Simulation summary

DFT-HSE06 gives HgCrF6 in R-3, rhombohedral a calculated bandgap energy of 3.1 eV.
evGW0@PBEsol predicts that 1T-HfSe2 in P-3m1, trigonal has a calculated bandgap energy of 1.2 eV. Measurements on it find a band gap of 1.13 eV (1T octahedral layered).
DFT-HSE06 predicts that GaNb4S8 in F-43m, cubic (on the r2SCAN structure) has a calculated bandgap energy of 0.0 eV. Measurements on it find a band gap of 0.13 eV (cubic lacunar spinel, single crystal, 300 K, infrared reflectivity).
DSH gives Mg2GaVO6 in R3, rhombohedral (on the lattice of Mg2InVO6) a calculated bandgap energy of 4.5 eV.
r2SCAN+rVV10 predicts that K2CeU2S6 in C2/m has a calculated bandgap energy of 0.0 eV.
DFT-HSE06 predicts that PrSmO2Cl2 in P4mm (remark: 4f levels left out) has a calculated bandgap energy of 6.1 eV.
DFT-HSE06 predicts that UAl2 in Fd-3m (+1% uniaxial strain along [001]) has a calculated bandgap energy of 0.0 eV. When unstrained UAl2 (Fd-3m) is measured, the band gap is 0 eV (a metal, no gap).
DFT-r2SCAN predicts that Zn3BeSe4 in R3m, rhombohedral has a calculated bandgap energy of 2.3 eV.